Computed values

zinc-blende CdSe, (001) plane strained biaxially by +1.6%
functional: DFT-PBEsol
computed minimum vertical band gap: 0.380 eV
experiment: unstrained CdSe (sphalerite, F-43m): band gap = 1.7 eV (300 K, direct)

MgGeN2 in P3m1, no. 156, (0001) plane strained biaxially by -3%
functional: DFT-HSE06
computed minimum vertical band gap: 1.763 eV
experiment: MgGeN2 (Pna21): band gap = 4.28 eV (film, optical transmittance)